Y4SnN3 (P63/mmc) was studied in r²SCAN, where its maximum ρλ over the transport axes equals 131 ×10⁻¹⁶ Ω m².

Hole transport in MgCaSrAsP (Cmc2$_{1}$, no. 36) was studied in r2SCAN with spin–orbit coupling, where its S (300 K, doping 1e+18 cm⁻³) equals 449 uV/K, its S (300 K, doping 1e+19 cm⁻³) equals 258 uV/K, its S (300 K, doping 1e+20 cm⁻³) equals 114 uV/K and its S (300 K, doping 1e+21 cm⁻³) equals 43 uV/K.

Mg4InGa5 (P4/mmm) was studied in r²SCAN, where its average volume per atom equals 19 Å³ per atom.

Mg2Ni3Ir (P63/mmc) was studied in r²SCAN, where its free-carrier plasma frequency equals 3.31 eV, its square root of the mean-square Fermi velocity equals 3.51 ×10⁵ m/s, its ρ$_{0λ}$ product equals 18.0 ×10⁻¹⁶ Ω m², its lowest plasma frequency ω$_{p}$ equals 2.21 eV, its plasma frequency along the direction where it is highest equals 3.74 eV and its product of resistivity and electron mean free path along the most favourable axis equals 14.2 ×10⁻¹⁶ Ω m².

Within r²SCAN, crystalline Mo$_{3}$Au on top of a-HfSiO$_{4}$, interfacial oxygen 2 nm⁻² (remark: a learned potential made the glass; this method failed its lab check) is found to have an EWF of 4.681 eV.

Within r2SCAN with HSE06 band edges, F$_{\mathrm{S}}$ in CuBSeS (Cc, no. 9) (at the chemical potential limit most favorable to the defect) (remark: further charges may be stable) is found to have a formation energy in the +1 charge state with the Fermi level at the valence band maximum of 1.20 eV, a formation energy in the 0 charge state with the Fermi level at the valence band maximum of 2.77 eV and a formation energy in the -1 charge state with the Fermi level at the valence band maximum of 4.05 eV.

GePS (C2/m) was studied in vdW-DF-cx, where its N(E) within ~0.2 eV of E$_{F}$ equals 0.306 states/eV per atom.

Within r²SCAN, In2P2O7 (P21/c) is found to have an average volume per atom of 15 Å³ per atom. In experiments on it, the volume is 14.54 Å³/atom (diffraction).

AlPS$_{4}$ (aluminum thiophosphate) (P2$_{1}$/c, no. 14) was studied in r2SCAN+rVV10, where its E$_{hull}$ equals 0.0 meV/atom, its cohesion energy equals 3.95 eV atom⁻¹ and its D$_{calc}$ equals 2.23 g/cm3.

Within r²SCAN, C15b Cu$_{5}$Zr is found to have an electron-phonon coupling strength of 0.47, a relative contribution of the three lowest phonon branches to λ of 25 %, a SC transition temperature (Tc) of 0.83 K, a T$_{c}$ (anisotropic) of 1.0 K, a McMillan T$_{c}$ of 0.93 K and an Allen–Dynes T$_{c}$ of 0.95 K.

sodium platinum oxide (NaPt$_{3}$O$_{4}$) (Pm-3n, no. 223) was studied in r2SCAN with spin–orbit coupling (remark: The undoped crystal's own electrons and holes change the coefficient by 10 μV/K or more up to 10²¹ per cm³ at 300 K, up to 10²¹ at 600 K and up to 10²¹ at 900 K, and the second set's often at heavier doping and lower temperature too. Those values hang on the overlap, and on giving electrons and holes the same relaxation time. r2SCAN can close a real gap), where its intrinsic thermopower at room temperature equals 4 uV/K, its intrinsic thermopower at 600 K equals 8 uV/K and its intrinsic thermopower at 900 K equals 11 uV/K.

Within r2SCAN with HSE06 band edges, Pd$_{\mathrm{Cd}}$ in cadmium palladium fluoride (CdPdF$_{6}$) (R-3, no. 148) (remark: further charges may be stable) is found to have a zero-phonon line energy E$_{ZPL}$ for capture of an electron by the defect with charge +1 of 2.45 eV, a relaxation energy for electron capture in charge state +1 of 0.60 eV, an average phonon energy for electron capture in charge state +1 of 48 meV, a S (Huang–Rhys, lower bound) for e⁻ capture at q = +1 of 12.4, a classical activation energy for non-radiative electron capture by a centre of charge +1 of 1.43 eV and an emission peak energy for radiative electron capture in charge state +1 of 1.85 eV.